r2SCAN+rVV10 gives Hg2UO4 [R-3m, no. 166] a shear modulus of 12.2 GPa and a Young's modulus of 35.2 GPa. PBE predicts that LiBeB2N3 [C2] has a net magnetic moment of 0.00 μB per atom. r2SCAN predicts that PtSnSe [Pca2_1, no. 29] has an electronic permittivity of 20.47, a lowest optical vibration at Γ of 82 cm⁻¹ and a highest vibration at Γ, with the longitudinal shift of 218 cm⁻¹. PBE predicts that MgOsSi [P4/nmm, no. 129] has a density of 7.88 g/cm³, an energy above competing phases of -16 meV/atom, a cohesive energy of 5.10 eV/atom and a states at Fermi level of 0.33 per eV per atom. PBEsol+DMFT at 600 K gives Cd2Mn3O8 [C2/m, no. 12] (double counting: following, kelvin: 600) a magnetic ions' share of the states at the poorer edge of the gap by DMFT, taken as 0 if there is no gap or a wide band sets it of 45 % and a mean lasting moment of the Mn atoms by DMFT of 2.9 μB. PET-MAD-S 1.6 (machine-learned potential) gives ordered Sc0.5In0.5N [P-4m2, no. 115] (+0.5% equibiaxial strain in (001)) a volume of 15.2 Å³ per atom. r2SCAN+rVV10 predicts that Y12Ni3Zn4 [R3, no. 146] has a density of 5.33 g/cm³, an energy above competing phases of 52 meV/atom, a cohesive energy of 4.11 eV/atom and a states at Fermi level of 0.51 per eV per atom. As measured, Li3Sb (Fm-3m) has a smallest direct gap of 3.1 eV (film, optical). HSE06@PBE predicts that Li3Sb [Fm-3m, no. 225] (uniaxial [110] strain of -0.8%) has a calculated smallest direct gap of 3.219 eV. PBEsol predicts that B2AsSb [P-4m2, no. 115] (+2.4% equibiaxial strain in (001)) has a lowest optical phonon at the zone centre (negative if imaginary) of 154.3 cm⁻¹. r2SCAN+rVV10 gives Li2Cd3Cl8(0001) surface [R-3m, no. 166] (alternative termination) a surface energy of 0.10 J/m². In the lab, TiPd3 (P63/mmc) shows a formation enthalpy of -260 kJ/mol. PBEsol predicts that L12 TiPd3 [Pm-3m] has a formation energy of -0.68 eV per atom. In experiments on GaInP2 (alloy, F-43m), the highest zone-centre phonon is 372 cm⁻¹ (infrared transmission). PET-OMAD-S (machine-learned potential) gives GaInP2 [P3m1] (remark: without LO-TO splitting) a highest zone-center phonon frequency of 346 cm⁻¹. HSEsol gives vacancy-ordered double perovskite Cs2SnBr6 [Fm-3m, no. 225] a calculated least direct gap of 2.52 eV, a calculated band gap with spin-orbit coupling of 2.41 eV, a density of 4.52 g/cm³ and an energy above competing phases of -72 meV/atom. r2SCAN+rVV10 gives Si2O3(OH)2·3H2O [P1, no. 1] a density of 1.63 g/cm³ and a cohesive energy of 4.54 eV/atom. rVV10 predicts that a two-dimensional crystal of ordered FeS0.5Se0.5 [P2_1/m, no. 11] (1-layer-thick film) (remark: doubtful) has a cleavage energy of 0.45 J/m². r2SCAN predicts that TiMoCo [Ima2, no. 46] has a calculated band gap of 0.00 eV.